Crystal; Space group; Case; Theory; Remark; Result; experiment
As6 Ca10 O24 Se1; P-3; -; DFT (r2SCAN); -; "in-plane (ab) hole effective mass 16 mₑ; hole eff. mass (c direction) 30 mₑ"; -
Cd3 Se4 Te1 Zn2; Cm; under 2 GPa; HISS; -; calculated minimum direct band gap 2.012 eV; -
ZnSnAs2 (zinc tin arsenide); P-4m2; p-type carriers; r²SCAN + spin-orbit coupling; The undoped crystal's own electrons and holes change the coefficient by 10 μV/K or more up to 10¹⁸ per cm³ at 300 K, up to 10¹⁹ at 600 K and up to 10²⁰ at 900 K, and the second set's often at heavier doping and lower temperature too. Those values, of which some even have their sign reversed, hang on the gap, and on giving electrons and holes the same relaxation time. r2SCAN usually makes a gap too narrow. HSE06 gives these bands a gap of 0.42 eV; "thermoelectric power (TEP) at 300 K with doping of 1e+18 per cubic centimetre 280 μV/K; thermoelectric power (TEP) at 300 K with doping of 1e+19 per cubic centimetre 213 μV/K; thermoelectric power (TEP) at 300 K with doping of 1e+20 per cubic centimetre 98 μV/K; thermoelectric power (TEP) at 300 K with doping of 1e+21 per cubic centimetre 38 μV/K"; -
Na16Li4H2(CH3)(CN2)8(NH2); P1; -; r²SCAN+rVV10; -; "crystallographic density D_x 1.97 g/cm3; decomposition energy (negative if stable) 42 meV atom⁻¹; cohesion energy 4.15 eV/atom"; -
As1 Ca1 H1; R3m; -; BLYP; -; directionally averaged hole effective mass (harmonic mean) 0.263 mₑ; -
U2Re2C3 (uranium rhenium carbide); C2/m; -; DFT (r2SCAN); metallic, and in good metals electrons carry most of the heat; "Pugh's ductility index (B/G) 1.71; longitudinal sound velocity 4.49 km/s; transverse elastic wave velocity v_t 2.57 km/s; v_m 2.86 km/s; Debye temperature θ_D 354 K; minimal lattice thermal conductivity (k_min) 0.93 W m⁻¹ K⁻¹"; -
Co5Al; C2/m; -; DFT (r2SCAN); -; "avg. Bader vol. (Co) 12.4 Å^3; avg. Bader vol. (Al) 5.7 Å^3"; -
intermetallic Sr5Cu3; Fmmm; neutral vacant Sr site (4-fold site), copper-rich, 32 atoms/cell; hybrid DFT (HSE06); doubtful: it includes the strain energy of another functional's geometry; energy of formation 0.31 eV; -
intermetallic Fe2MnCo5Al4; I4/mmm; -; r²SCAN+rVV10; -; formation energy -0.37 eV/atom; -
CsRbMoSe4 (cesium rubidium molybdenum selenide); P21/m; -; r²SCAN+rVV10 shifted to the HSE06 gap; -; "n (λ = 589 nm, E at 13° to c) 3.04; refractive index n along [010] at λ = 589 nm 3.32; index of refraction at 32° to the a-axis for a wavelength of 589 nm 3.54"; -
Cu2GaO4; I41/amd; -; DFT (r2SCAN); -; "maximum atomic magnetic moment μ_max 0.89 μB; saturation magnetization 0.50 T; absolute spin polarisation at the Fermi level 100 %; FM stabilisation energy against the most favourable competing order 21 meV per magnetic atom"; -
a-Ni80P20; -; -; DFT (r2SCAN); a learned potential made the glass; "harmonic heat capacity at 500 K 0.451 J g⁻¹ K⁻¹; harmonic heat capacity at 600 K 0.457 J g⁻¹ K⁻¹"; -
half-Heusler TiNiSn; -; electron transport; r²SCAN + spin-orbit coupling; The undoped crystal's own electrons and holes change the coefficient by 10 μV/K or more up to 10¹⁹ per cm³ at 600 K and up to 10²⁰ at 900 K, and the second set's often at heavier doping and lower temperature too. Those values hang on the gap, and on giving electrons and holes the same relaxation time. HSE06 gives these bands a gap of 0.60 eV; "thermoelectric power (TEP) at 600 K with doping of 1e+18 per cubic centimetre -219 μV/K; thermoelectric power (TEP) at 600 K with doping of 1e+19 per cubic centimetre -449 μV/K; thermoelectric power (TEP) at 600 K with doping of 1e+20 per cubic centimetre -289 μV/K; thermoelectric power (TEP) at 600 K with doping of 1e+21 per cubic centimetre -118 μV/K"; -
chalcopyrite-type AgFeS2; -; -; DFT (r2SCAN); -; "elastic modulus c11 85.9 GPa; elastic modulus c12 60.9 GPa; elastic modulus c13 57.8 GPa; elastic modulus c33 75.2 GPa; elastic modulus c44 19.4 GPa; elastic modulus c66 21.7 GPa"; -
intermetallic Ta2Pd4Ag3; C2/m; -; DFT (r2SCAN); -; density of states within about 0.4 eV of the Fermi energy 0.385 states/eV per atom; -
Mn3Pt4Zn; Pmmm; -; DFT (r2SCAN); -; g(E_F) 0.16 per eV per atom; -
LaZn11Ge (lanthanum zinc germanide); C2/m; -; DFT (r2SCAN); -; resistivity × MFP, worst axis 18.6 ×10⁻¹⁶ Ω m²; -
C1 Cu1 In1 Tb1 Y1; Pmmm; 1/1 superlattice; SevenNet-0 (machine-learned potential); -; atomic volume 20.4 A^3/atom; -
SrMoO3; P-1; -; r²SCAN+U; has imaginary modes; "lowest phonon frequency ω_min (imaginary shown as negative) -37 1/cm; phonon cut-off frequency ν_max 770 1/cm"; -
amorphous Sn80Ge20 oxide; -; -; r²SCAN+rVV10; a learned potential made the glass; mass density ρ_m 6.23 g/cm3; -
Pd6Sn2As (palladium tin arsenide); P-62m; -; DFT (r2SCAN); -; "reflectance (λ = 450 nm) 52 %; reflectance (λ = 550 nm) 60 %; reflectance (λ = 633 nm) 62 %; reflectance (λ = 650 nm) 62 %"; -
C16H28N2S2Zn; C2; -; rVV10; -; "directionally averaged hole effective mass (harmonic mean) 2.185 mₑ; Hill shear modulus 3.03 GPa; Hill Young's modulus E_H 8.35 GPa; Poisson's ratio (Voigt–Reuss–Hill average) 0.377"; -
CaSnO3 (calcium tin oxide); C2/c; -; DFT (r2SCAN); -; atomic volume 12.5 A^3/atom; CaSnO3 (Pm-3m): volume 10.97 Å³/atom (diffraction)
Br6 Cs1 Na2 Sb1; R3; -; r²SCAN+rVV10; -; effective mass of electrons 11.00 mₑ; -
intermetallic LiRuGaSn; F-43m; -; r²SCAN+rVV10; -; "shear modulus of elasticity 30 GPa; Young modulus 84 GPa"; -
Ba3Ti2O7 (barium titanium oxide); Fmm2; Al substituting for Ti; hybrid DFT (HSE06); -; "acceptor ionization energy (0/-) 0.80 eV; (0/-) level's depth below the conduction band minimum 3.07 eV"; -
TiNi9Sb2 (titanium nickel antimonide); P4/mmm; -; DFT (r2SCAN); -; "ε_2^inter(0.5 eV) 38; ε_2^inter(0.75 eV) 55; ε_2^inter(1 eV) 47; ε_2^inter(1.25 eV) 51; ε_2^inter(1.5 eV) 46; ε_2^inter(2 eV) 23"; -
F1 I2 Pu1; R3m; -; r²SCAN+rVV10; -; "E_above_hull 0.0 meV atom⁻¹; cohesion energy 4.25 eV/atom; crystallographic density D_x 7.22 g/cm3; formation energy E_f calculated with spin–orbit coupling (SOC) -2.339 eV/atom"; -
Be3ZnSe4; P-43m; at 5 GPa; optB88-vdW; -; frequency of the lowest Γ-point optical mode (negative values denote imaginary frequencies) 100.7 1/cm; -
intermetallic Mo2Co3Ir3; P-6m2; -; DFT (r2SCAN); -; g(E_F) 0.44 per eV per atom; -
C7H2Ag2O6; C2/c; electron transport; HSE06 + spin-orbit coupling; The electrons are so heavy that they may hop rather than move in bands, which the calculation assumes; "maximum S²σ/τ at 300 K 10 ×10¹⁰ W/(m K² s); maximum S²σ/τ at 600 K 10 ×10¹⁰ W/(m K² s); maximum S²σ/τ at 900 K 9.1 ×10¹⁰ W/(m K² s)"; -
δ-CsSnI3; -; -; r²SCAN+rVV10; -; "elastic modulus c11 21.6 GPa; elastic modulus c12 12.8 GPa; elastic modulus c13 11.9 GPa; elastic modulus c22 24.9 GPa; elastic modulus c23 11.3 GPa; elastic modulus c33 27.1 GPa"; -